formula & symmetry & system & theory & remark & result & experimental value \\
\hline
Cs2SrHgCl6 & Fm-3m & - & GGA-PBEsol & - & mean electron effective mass 0.41 electron masses & - \\
GaCr3N2 & Cmcm & - & r²SCAN & - & formation energy -0.59 eV per atom & - \\
Tl3TeBr & C2/m & - & HSE & - & calculated smallest direct gap 1.281 eV & - \\
Ba2PtSb3 & Fmmm & - & r²SCAN+rVV10 & - & states at the Fermi level per eV per atom of its element (Ba 5d) 0.31; states at the Fermi level per eV per atom of its element (Pt 5d) 0.36; states at the Fermi level per eV per atom of its element (Sb 5s) 0.034; states at the Fermi level per eV per atom of its element (Sb 5p) 0.49 & - \\
Sr3Cr(BO3)3 & R-3 & - & r²SCAN+U & - & electrons per atom (filled shells, Cr 3d) 4.1; band centre from the valence band top (filled shells, Cr 3d) -2.01 eV; electrons per atom (filled shells, B 2p) 1.0; band centre from the valence band top (filled shells, B 2p) -4.82 eV; electrons per atom (filled shells, O 2p) 5.1; band centre from the valence band top (filled shells, O 2p) -3.07 eV & - \\
MnPuF6·3H2O & Cc & - & r²SCAN+U & - & net magnetic moment 0.53 μB per atom & - \\
TiAgAl6 & P-6m2 & - & r²SCAN & - & calculated band gap 0.00 eV & - \\
amorphous Si75Al25 oxynitride with 20% N & - & - & r²SCAN+rVV10 & a learned potential made the glass & harmonic heat capacity (100 K) 0.233 J/(g K); harmonic heat capacity (150 K) 0.389 J/(g K); harmonic heat capacity (200 K) 0.524 J/(g K); harmonic heat capacity (250 K) 0.639 J/(g K); harmonic heat capacity (300 K) 0.735 J/(g K); harmonic heat capacity (400 K) 0.880 J/(g K) & - \\
Ta2VPt & P4_2/mmc & - & r²SCAN & - & colour CIELAB (L*) 83; colour CIELAB (a*) 1; colour CIELAB (b*) 0.00; colour CIELAB (C*) 1 & - \\
C3H3N5O4 & P2_1/c & - & r²SCAN+rVV10 & - & mean Bader basin volume (C) 7.1 Å³; mean Bader basin volume (H) 5.0 Å³; mean Bader basin volume (O) 15.8 Å³; mean Bader basin volume (N) 10.5 Å³ & - \\
Sc4CP2 & Pbam & - & r²SCAN & - & bulk modulus 106 GPa & - \\
Hf2Ni9Ge & P4/mmm & - & r²SCAN & - & permittivity at 633 nm (ε1) -5.1; permittivity at 633 nm (ε2) 34 & - \\
MgNiTi2O6 & R3 & - & r²SCAN+U & - & nearest neighbours (Ti–O) 1.87 Å; nearest neighbours (Mg–O) 2.04 Å; nearest neighbours (Ni–O) 2.06 Å & - \\
Mn22FeC6 & Fm-3m & - & r²SCAN & - & plasma frequency 0.78 eV; rms Fermi velocity 0.67 ×10⁵ m/s; resistivity times mean free path 59.2 ×10⁻¹⁶ Ω m²; spin polarisation of current 9 % & - \\
alpha-Li7VN4 & - & - & r²SCAN & - & rms displacement along one axis at 298 K (Li) 0.107 Å; rms displacement along one axis at 298 K (V) 0.058 Å; rms displacement along one axis at 298 K (N) 0.074 Å & - \\
Rb3NaCr2Br9 & P-3m1 & - & HSE & - & calculated band gap 0.41 eV & - \\
CuAlTe2 & R3m & +4.5% [1-100] uniaxial strain, lateral dimensions fixed & r²SCAN & - & lowest optical phonon at the zone centre (negative if imaginary) 44.02 cm⁻¹ & - \\
ScAsTe & Pnma & - & HSE & - & calculated least direct gap 0.66 eV; calculated band gap with spin-orbit coupling 0.50 eV & - \\
Sm4Al2O9 & P2_1/c & - & r²SCAN & - & bulk modulus 135 GPa & - \\
CaV3Sb4 & Fmmm & - & r²SCAN & - & elastic constant (C11) 130 GPa; elastic constant (C12) 21.3 GPa; elastic constant (C13) 23.3 GPa; elastic constant (C22) 111 GPa; elastic constant (C23) 29.2 GPa; elastic constant (C33) 115 GPa & - \\
TiMn2GaC2 & P6_3/mmc & - & r²SCAN & - & mean interband ε2 from 800 to 2500 nm 26 & - \\
C4N5S3 & P-1 & under uniaxial strain of +1% in the [010] direction & HSE06+D3(BJ) & - & volume 13.6 Å³ per atom & unstrained C4N5S3 (P-1): volume 14.26 Å³/atom (293 K, diffraction) \\
HfNb5Mo4 & P4/mmm & - & r²SCAN & - & absorption of a small sphere in water (400 to 700 nm) 12 μm²/μm³; absorption of a small sphere in water (700 to 1350 nm) 4.0 μm²/μm³ & - \\
Ni2GaAlS5 & P3m1 & - & r²SCAN+rVV10 & - & net magnetic moment 0.00 μB per atom & - \\
BaMgCrF7 & P2_1/c & - & r²SCAN+U shifted to the HSE06 gap & - & refractive index at long wavelengths 1.52; electronic permittivity 2.30; refractive index at 589 nm 1.53; birefringence at long wavelengths 0.011; birefringence at 589 nm 0.012; Abbe number 84 & - \\
LiPdPaS3 & Cmcm & - & r²SCAN+rVV10 & - & electron mass (along a) 4.1 m_e; electron mass (along b) 17 m_e & - \\
(001)-oriented BaLa2SnO6 surface & P2_1/c & 17.4 Å thick & HISS & - & surface ionization energy 5.12 eV & - \\
Al3O3N & R-3m & holes & HSE06 with spin–orbit coupling & - & Seebeck coefficient at 600 K (doping 1e+18 per cm³) 808 μV/K; Seebeck coefficient at 600 K (doping 1e+19 per cm³) 609 μV/K; Seebeck coefficient at 600 K (doping 1e+20 per cm³) 412 μV/K; Seebeck coefficient at 600 K (doping 1e+21 per cm³) 225 μV/K & - \\
LaTiNi2Ge2 & P-3m1 & - & r²SCAN & - & density of states within about 0.2 eV of the Fermi level 0.588 states/eV per atom; Drude plasma energy (mean over directions) 3.139 eV; Drude plasma energy (in the basal plane) 3.051 eV; Drude plasma energy (along c) 3.310 eV; resistivity times mean free path, ρλ (mean over directions) 18.15 10⁻¹⁶ Ω m²; resistivity times mean free path, ρλ (in the basal plane) 18.66 10⁻¹⁶ Ω m² & - \\
ZrHfSe2Te2 & P2/m & - & vdW-DF3-opt2 & - & formation energy -1.10 eV per atom & - \\
LaInGe2 & P-3m1 & - & GGA-PBEsol & - & volume 24.3 Å³ per atom & - \\
MoWAl10 & P312 & 1 + 1 superlattice & GGA-PBEsol & - & formation energy -0.20 eV per atom & - \\